DFT results

Ti6NiS2 (space group P-62m) was studied in r2SCAN, where its interband ε2 at 3 eV equals 15 and its interband ε2 at 5 eV equals 6.7.

Within r2SCAN+rVV10 with HSE06 band edges, Fm-3m LiI(100) on P-4m2 AlInAs2(001) [zincblende (100)] is found to have a valence band lineup (LiI measured from AlInAs2) of -1.36 eV and a conduction band lineup (LiI measured from AlInAs2) of 2.20 eV.

Mn_Mg in zinc-blende magnesium sulfide (under the most favorable growth conditions for the defect) was studied in r2SCAN with HSE06 band edges, where its E_f(q = -1, EF = E_VBM) equals 5.04 eV.

Within r2SCAN, FeWN2 (space group P6_3/mmc) is found to have a formation energy per atom of -0.40 eV/atom.

Within r2SCAN, Ta3Mn8Al (space group P3m1) is found to have a fractional change in magnetic moment per fractional change in volume of 2.48 and a hydrostatic bulk modulus of 124 GPa.

Within r2SCAN+rVV10, amorphous Ge12As7S81 (remark: a learned potential made the glass) is found to have a harmonic heat capacity at 500 K of 0.594 J g⁻¹ K⁻¹ and a harmonic heat capacity at 600 K of 0.603 J g⁻¹ K⁻¹.

Within r2SCAN, SmCH (space group C2/m) is found to have an interband ε2 at 3 eV of 4.1 and an interband ε2 at 5 eV of 2.6.

Au3Ge4 (space group C2/m) was studied in r2SCAN, where its electronic density of states at the Fermi level N(EF) equals 0.32 per eV per atom.

antifluorite lithium telluride was studied in r2SCAN, where its bulk modulus equals 27 GPa.

Within r2SCAN+rVV10, C4H7LiO2 (space group P2_1/c) is found to have a second-order elastic constant C44 of 9.7 GPa, a second-order elastic constant C55 of 8.8 GPa, a second-order elastic constant C66 of 6.9 GPa, a second-order elastic constant C15 of -6.4 GPa, a second-order elastic constant C25 of -0.8 GPa and a second-order elastic constant C35 of -1.1 GPa.

Within r2SCAN, the (001) facet of Hf2Te (space group C2/m) (HfTe-terminated, with Te beneath) is found to have a work function Φ of 3.36 eV.

Within B3LYP+SOC, BeGaAlSe4 (space group I-4) is found to have a frequency of the lowest Γ-point optical mode (negative values denote imaginary frequencies) of 98.37 1/cm.

Ti(0001) in contact with 4H-type SiC(10−10) was studied in r2SCAN+rVV10, where its vertical distance across the interface equals 1.47 Å.

Within r2SCAN, Na2YBiTe4 (space group P2/m) (remark: without LO-TO splitting) is found to have a top zone-centre optical mode of 173 1/cm.

Within PBEsol, the (201) facet of La4YON4 (space group C2/m) is found to have a γ_surf of 0.99 J m⁻².

Within LDA against the same mixture relaxed again, Pm2YSi2 (space group P4/mbm) (compare: mixture) is found to have an E(compound) − E(competing-phase mixture) in DFT-LDA of -56 meV per atom.

O_N in non-crystalline silicon-nitrogen-oxygen (40 at.% Si, 40 at.% N and 20 at.% O) (arithmetic mean over sites) was studied in HSE06 (remark: this method failed its lab check in oxides; a learned potential made the glass; only 3 of 6 sites gave a value), where its effective on-site correlation energy U at charge 0 equals -1.32 eV.

Within r2SCAN, TiMoB2 (space group Pmc2_1) is found to have an average partial charge on titanium by Bader partitioning of 1.46 e, an average partial charge on molybdenum by Bader partitioning of 0.51 e and an average partial charge on boron by Bader partitioning of -0.98 e.

Within r2SCAN, CaRhO3 (space group P6322) is found to have a Fermi-level DOS projected onto Ca 3d orbitals (per eV per Ca atom) of 0.032, a Fermi-level DOS projected onto Rh 4d orbitals (per eV per Rh atom) of 0.80 and a Fermi-level DOS projected onto O 2p orbitals (per eV per O atom) of 0.21.

CuAs2O6 (space group C2/m) was studied in r2SCAN shifted to the HSE06 gap, where its threshold energy for direct absorption of 1 per micrometer equals 4.30 eV, its computed absorption threshold measured from the band-gap energy equals 0.66 eV, its threshold energy for direct absorption of 10 per micrometer equals 4.53 eV, its direct absorption coefficient at 589 nm equals 0.00 per μm and its theoretical maximum power conversion efficiency of a 0.5 μm thick solar cell from direct absorption equals 0.2 %.

the LaPd3(100) (Pm-3m)/ThP(100) (Fm-3m) interface, fit 2 was studied in r2SCAN+rVV10, where its W_sep equals 2.83 J m⁻², its minimum distance across the interface d_min equals 2.35 Å and its work function of LaPd3 minus that of ThP equals 1.97 eV.

A (001) thin film of MnNi2 (film thickness ~11 Å, {100}-oriented with respect to the parent cubic axes, Co in place of the outermost Mn) was studied in BEEF-vdW, where its spin polarisation of the electronic states near the Fermi level equals -61.29 % and its largest atomic spin magnetic moment equals 3.330 μB.

Within HSE06, kesterite Ag2ZnSiS4 is found to have a computed smallest valence-to-conduction band gap at the same k-point of 2.955 eV. In the lab, Ag2ZnSiS4 (Pc) shows an optical gap of 3.28 eV (at an unstated temperature, by diffuse reflectance spectroscopy).

Within r2SCAN, Sr2LaSi6 (space group P6/mmm) is found to have a Sr-site Vzz of 0.06 ×10²¹ V/m², an electric field gradient asymmetry η at the strontium nucleus of 0.00, an absolute value of the nuclear quadrupole coupling constant of strontium of 0.446 MHz, a highest nuclear quadrupole resonance frequency of strontium of 0.074 MHz, a La-site Vzz of -0.93 ×10²¹ V/m² and an electric field gradient asymmetry η at the lanthanum nucleus of 0.00.

Bi15Po2O16Cl15 (space group Cm) was studied in HSE06+D3, where its formation energy per atom equals -1.27 eV/atom.

RhIr2Pt (space group Pmm2) was studied in r2SCAN, where its worst-axis resistivity scaling figure of merit ρ0 × λ equals 6.18 ×10⁻¹⁶ Ω m².

Within HSE06, the (101) facet of PrTeCl (space group P4/nmm) (Te-terminated, with Cl beneath, from the bulk band edges) (remark: 4f levels left out) is found to have a surface electron affinity of 4.97 eV.

P-type carriers in Li6O(PO4)Br (space group F-43m) was studied in r2SCAN with spin–orbit coupling (remark: The holes are so heavy that they may hop rather than move in bands, which the calculation assumes), where its thermopower S with 1e+18 carriers/cm³ at 600 K equals 903 uV/K, its thermopower S with 1e+19 carriers/cm³ at 600 K equals 705 uV/K, its thermopower S with 1e+20 carriers/cm³ at 600 K equals 507 uV/K and its thermopower S with 1e+21 carriers/cm³ at 600 K equals 309 uV/K.

Within r2SCAN, CaRu2GeAs (space group I4mm) is found to have a real part ε1 of the complex permittivity for 633 nm light of 6.3 and an imaginary part of the dielectric constant at a wavelength of 633 nm of 17.

Within r2SCAN+rVV10, TcCl2F2 (space group Immm) is found to have a formation energy relative to the convex hull of 63 meV per atom, a cohesive energy of the solid of 3.86 eV/atom and a volumetric mass density of 3.97 g/cm³.

Within r2SCAN, EuPd2P2 (space group I4/mmm) is found to have a worst-axis resistivity scaling figure of merit ρ0 × λ of 18.4 ×10⁻¹⁶ Ω m².

Within r2SCAN, the As 3d XPS peak of In8As7P (space group F-43m) (reference: arsenic, in space group 166) is found to have a core-electron binding energy (CEBE) measured from the VB top of 40.14 eV, a XPS chemical shift of -1.56 eV, an initial-state contribution to the core-level shift of -1.73 eV and a final-state contribution to the CLS of 0.18 eV.